DFT results

DFT-r2SCAN run on LaInSi2 (space group P-3m1), -4.5% biaxial strain in the (11-20) plane finished: cell volume per atom = 22.7 Å^3/atom
DFT-r2SCAN run on CrFe12Ge3 (space group Pm-3m) finished: cell volume per atom = 11.9 Å^3/atom
DFT-PBEsol run on ZnNi5 (space group P-62m) finished: cell volume per atom = 10.7 Å^3/atom
DFT-PBEsol run on La4Ni3PtO10 (space group P-1) (remark: doubtful) finished: cell volume per atom = 12.5 Å^3/atom
DFT (LDA) run on ordered Sn0.5Ge1.5C (space group P3m1), at 5 GPa finished: cell volume per atom = 16.0 Å^3/atom
DFT-r2SCAN run on AgZn2AlSe4 (space group I-42m) finished: cell volume per atom = 23.7 Å^3/atom
MS-B86bl run on Co2Al3 (space group P63/mmc), at 6 GPa finished: cell volume per atom = 13.9 Å^3/atom
r²SCAN+D3(BJ) run on C6Cl2N2S4 (space group P2_1/c), at 8 GPa finished: cell volume per atom = 13.1 Å^3/atom [experimental value: C6Cl2N2S4 (P21/c) at ambient pressure: volume = 16.90 Å³/atom (293 K, diffraction)]
r²SCAN+rVV10 run on Ni2AuGa (space group P4/mmm) finished: cell volume per atom = 12.8 Å^3/atom
DFT-r2SCAN run on Ti12Al3Sb (space group Pmmm) finished: cell volume per atom = 17.4 Å^3/atom
DFT-r2SCAN run on EuZnAsH (space group P3m1) finished: cell volume per atom = 17.5 Å^3/atom
PBEsol+D3 run on Sr2AuAs (space group Fm-3m) finished: cell volume per atom = 26.0 Å^3/atom
HSEsol run on ordered Mg0.8Cd0.2Te (space group I-4) finished: cell volume per atom = 33.2 Å^3/atom
DFT-r2SCAN run on In3Ga2Sb5 (space group P4/mmm) finished: cell volume per atom = 26.2 Å^3/atom
DFT-r2SCAN run on MgZrTe2 (space group P63/mmc), at 1 GPa finished: cell volume per atom = 25.0 Å^3/atom
PET-OMAD-S (machine-learned potential) run on WGeSi2O8 (space group P3) finished: cell volume per atom = 18.5 Å^3/atom